Simulation summary

At the r²SCAN level, Zr2CB (P-3m1) (on the lattice of Zr2CN) shows a phonon-induced electrical resistivity parallel to the basal plane at 300 K of 39.79 μΩ-cm, a phonon resistivity ρ_ph parallel to c at T = 300 K of 13.96 μΩ-cm, a λ_ep of 0.543 and a 300 K electron mean free path of 5.022 nm.

At the GGA-PBEsol level, tin monophosphide (I4mm) shows a phonon-induced electrical resistivity parallel to the basal plane at 300 K of 5.612 μΩ-cm, a phonon resistivity ρ_ph parallel to c at T = 300 K of 28.58 μΩ-cm, a λ_ep of 0.357 and a 300 K electron mean free path of 15.95 nm.

At the r²SCAN level, hcp Sc (P63/mmc) (-4.5% uniaxial strain along [0001], other dimensions held) shows a phonon-induced electrical resistivity parallel to the basal plane at 300 K of 67.02 μΩ-cm, a phonon resistivity ρ_ph parallel to c at T = 300 K of 26.36 μΩ-cm, a λ_ep of 0.580 and a 300 K electron mean free path of 2.228 nm. When unstrained Sc (P63/mmc) is measured, the resistivity is 70.9 μΩ cm (in the basal plane, 295 K, handbook value). When unstrained Sc (hcp, P63/mmc) is measured, the resistivity is 30 μΩ cm (along c, 298 K).

According to GGA-PBEsol, CsCl-type LuAu (biaxially strained by +3% in the (001) plane) has a phonon-induced electrical resistivity parallel to the basal plane at 300 K of 20.13 μΩ-cm, a phonon resistivity ρ_ph parallel to c at T = 300 K of 21.55 μΩ-cm, a λ_ep of 0.494 and a 300 K electron mean free path of 5.858 nm.

According to r²SCAN, intermetallic AuIn₂ (Fm3̄m) (biaxially strained by +1.6% in the (001) plane, cell otherwise fixed) has a phonon-induced electrical resistivity parallel to the basal plane at 300 K of 8.992 μΩ-cm, a phonon resistivity ρ_ph parallel to c at T = 300 K of 9.317 μΩ-cm, a λ_ep of 0.456 and a 300 K electron mean free path of 13.33 nm. In the lab, unstrained AuIn2 (Fm-3m) shows a resistivity of 6.3 μΩ cm (273 K).

According to GGA-PBEsol, the titanium tantalum carbide TiTaC₂ (P4/mmm) has a phonon-induced electrical resistivity parallel to the basal plane at 300 K of 13.86 μΩ-cm, a phonon resistivity ρ_ph parallel to c at T = 300 K of 13.10 μΩ-cm, a λ_ep of 0.476 and a 300 K electron mean free path of 7.162 nm.

At the r²SCAN level, CuAl2-type Ta₂Ni (I4/mcm) shows a phonon-induced electrical resistivity parallel to the basal plane at 300 K of 48.03 μΩ-cm, a phonon resistivity ρ_ph parallel to c at T = 300 K of 31.64 μΩ-cm, a λ_ep of 0.552 and a 300 K electron mean free path of 2.999 nm.

According to r²SCAN, hcp Mg (P63/mmc) (+3% biaxial strain in the (0001) plane, other dimensions held) has a phonon-induced electrical resistivity parallel to the basal plane at 300 K of 4.837 μΩ-cm, a phonon resistivity ρ_ph parallel to c at T = 300 K of 4.565 μΩ-cm, a λ_ep of 0.266 and a 300 K electron mean free path of 23.70 nm. Measurements on unstrained Mg (P63/mmc) find an electron–phonon coupling constant of 0.35. Measurements on unstrained Mg (hcp, P63/mmc) find a resistivity of 4.48 μΩ cm (in the basal plane, 298 K). Measurements on unstrained Mg (hexagonal, P63/mmc) find a resistivity of 3.8 μΩ cm (single crystal, along c, 298 K).

At the r²SCAN level, the hafnium tantalum carbide HfTaC₂ (P4/mmm) (1/1 SL) shows a phonon-induced electrical resistivity parallel to the basal plane at 300 K of 20.43 μΩ-cm, a phonon resistivity ρ_ph parallel to c at T = 300 K of 14.44 μΩ-cm, a λ_ep of 0.663 and a 300 K electron mean free path of 6.053 nm.

At the r²SCAN level, vanadium nitride (P6̄2m) (in the TaN lattice) shows a phonon-induced electrical resistivity parallel to the basal plane at 300 K of 43.99 μΩ-cm, a phonon resistivity ρ_ph parallel to c at T = 300 K of 90.40 μΩ-cm and a 300 K electron mean free path of 4.763 nm. Experiment gives unstrained VN (Fm-3m) a resistivity of 85.9 μΩ cm. Experiment gives unstrained VN (cubic (A1), Fm-3m) a resistivity of 86 μΩ cm.

At the r²SCAN level, palladium (biaxially strained by -2% in the (001) plane) shows a phonon-induced electrical resistivity parallel to the basal plane at 300 K of 9.825 μΩ-cm, a phonon resistivity ρ_ph parallel to c at T = 300 K of 9.489 μΩ-cm, a λ_ep of 0.421 and a 300 K electron mean free path of 7.223 nm. Experimentally, unstrained Pd (Fm-3m) has a resistivity of 11 μΩ cm (bulk value). Experimentally, unstrained Pd (fcc, Fm-3m) has a resistivity of 10.8 μΩ cm (273 K).

According to r²SCAN, WC-type molybdenum mononitride has a phonon-induced electrical resistivity parallel to the basal plane at 300 K of 24.62 μΩ-cm, a phonon resistivity ρ_ph parallel to c at T = 300 K of 20.10 μΩ-cm, a λ_ep of 1.307 and a 300 K electron mean free path of 2.594 nm.

At the r²SCAN level, hcp zinc (biaxially strained by +2.4% in the (0001) plane, cell otherwise fixed) shows a phonon-induced electrical resistivity parallel to the basal plane at 300 K of 8.955 μΩ-cm, a phonon resistivity ρ_ph parallel to c at T = 300 K of 7.268 μΩ-cm, a λ_ep of 0.554 and a 300 K electron mean free path of 12.31 nm. In the lab, unstrained Zn (P63/mmc) shows a resistivity of 5.8 μΩ cm (in the basal plane, heading says room temperature, text says near 0 C) and an electron–phonon coupling constant of 0.38 (by McMillan's formula, from Tc and Debye temperature, mu* = 0.1). In the lab, unstrained Zn (hexagonal, P63/mmc) shows a resistivity of 6.1 μΩ cm (single crystal, along c, 298 K).

At the r²SCAN level, D022 niobium trialuminide (remark: doubtful) shows a phonon-induced electrical resistivity parallel to the basal plane at 300 K of 22.46 μΩ-cm, a phonon resistivity ρ_ph parallel to c at T = 300 K of 20.52 μΩ-cm, a λ_ep of 0.067 and a 300 K electron mean free path of 49.41 nm.

According to r²SCAN, intermetallic AuAg₂Sn (P6̄m2) (remark: doubtful) has a phonon-induced electrical resistivity parallel to the basal plane at 300 K of 13.90 μΩ-cm, a phonon resistivity ρ_ph parallel to c at T = 300 K of 19.36 μΩ-cm and a λ_ep of 0.878.

According to GGA-PBEsol, intermetallic Sn₂Co (I4/mcm) has a phonon-induced electrical resistivity parallel to the basal plane at 300 K of 11.03 μΩ-cm, a phonon resistivity ρ_ph parallel to c at T = 300 K of 23.62 μΩ-cm, a λ_ep of 0.244 and a 300 K electron mean free path of 11.33 nm.